DFT results

Formula; Symmetry; Case; Theory; Remark; Result
α-SnSe; Pnma; -; r²SCAN+rVV10; -; "effective hole mass for density of states calculations 1.1 m0; effective DOS Nv (T = 300 K) 2.7e+19 per cm³; E(VB) − E(VB−1) 0.00 eV"
monoclinic strontium gallium sulfide (SrGaS3); C2; -; r²SCAN; -; volume 24 Å3/atom
Ti3P2; Pnma; -; r²SCAN; -; "avg. Bader charge (Ti) 1.24 e; avg. Bader charge (P) -1.85 e"
tetragonal lanthanum titanium niobium germanide (La2TiNbGe2); P-4m2; +2% biaxial strain in the (001) plane, other dimensions held; MACE-MPA-0 (machine-learned potential); -; "E(ε) − E(0) 8.424 meV atom⁻¹; average in-plane stress (tensile positive) 2.842 GPa"
rhombohedral Tl2MgGeCl6; R-3; -; r²SCAN+rVV10 shifted to the HSE06 gap; -; "refractive index for 589 nm light polarised normal to the c axis 2.13; refractive index along the c axis at 589 nm 2.10"
tetragonal Na2Fe2OTe2; I4/mmm; on the lattice of Na2Fe2OSe2; HSE; -; largest local magnetic moment (spin contribution) 3.468 μ_B
orthorhombic copper dialuminide; Pnma; -; r²SCAN; -; "unscreened Drude plasma frequency ħω_p 7.89 eV; unscreened plasma energy (minimum over polarisation directions) 5.93 eV; lowest plasmon energy 16.29 eV; LSPR quality factor −ε′/ε″ (λ = 633 nm) 0.68; solar absorptance αs (opaque) 22 %; light transmittance τv of a 10 nm layer 12 %"
Pb2CdZnBr8; I-4; -; a hybrid's calculation of manganese's light (HSE06 ΔSCF on r²SCAN+U's structure, scaled to measurement); -; Mn²⁺ photoluminescence (PL) energy 2.28 eV
tetragonal V-Au-Al compound VAuAl; P4/nmm; (101)-oriented surface, top layer Al, then V; r²SCAN; -; electron work function 4.0 eV
hexagonal rubidium magnesium bromide (RbMgBr3); P63/mmc; -; r²SCAN+rVV10; -; "E above hull 0.0 meV atom⁻¹; cohesion energy 3.27 eV per atom; calculated density 3.82 g/cm³"
La5MnOs3O16; P-1; -; r²SCAN; -; "mean-field estimate of the ordering temperature 599 K; Curie-Weiss temperature θCW -313 K"
tetragonal Ca4SSe3; P4/mmm; on the lattice of Sr4SSe3; DFT-LDA; -; computed VBM–CBM gap 2.1 eV
trigonal lithium praseodymium antimonide (Li3PrSb2); P-3m1; conduction electrons; r²SCAN with spin–orbit coupling; The undoped crystal's own electrons and holes change the coefficient by 10 μV/K or more up to 10²⁰ per cm³ at 300 K, up to 10²⁰ at 600 K and up to 10²⁰ at 900 K, and the second set's often at heavier doping and lower temperature too. Those values hang on the overlap, and on giving electrons and holes the same relaxation time. r2SCAN can close a real gap. In the DFT code and without spin-orbit coupling, HSE06 gives these bands a gap of 0.07 eV; "thermoelectric power at 600 K and a carrier density of 1e+18 cm⁻³ -37 μV/K; thermoelectric power at 600 K and a carrier density of 1e+19 cm⁻³ -46 μV/K; thermoelectric power at 600 K and a carrier density of 1e+20 cm⁻³ -95 μV/K; thermoelectric power at 600 K and a carrier density of 1e+21 cm⁻³ -72 μV/K"
tetragonal potassium plutonium telluride (KPuTe4); P4/nbm; -; r²SCAN+rVV10; -; "3p orbital population per K atom (occupied states) 6.0; barycentre of the filled part of the K 3p band referenced to the valence band edge Ev -14.01 eV; 6d orbital population per Pu atom (occupied states) 2.3; 5f orbital population per Pu atom (occupied states) 5.3; barycentre of the filled part of the Pu 5f band referenced to the valence band edge Ev -0.77 eV; 5s orbital population per Te atom (occupied states) 1.7"
BiNiIn2S6; P21/m; -; r²SCAN+rVV10 shifted to the HSE06 gap; -; "computed absorption onset energy minus bandgap 0.05 eV; absorption threshold for vertical transitions at α = 10 μm⁻¹ 1.31 eV; direct-transition absorption coefficient α(589 nm) 20 per μm; ideal solar cell efficiency for a 0.5 μm thick absorber with direct absorption only 31.6 %"
fergusonite lanthanum niobate; C2/c; arsenic replacing niobium, 1 in 4; HSE; -; average nearest-neighbor distance at the 4-coordinate dopant site 1.701 Å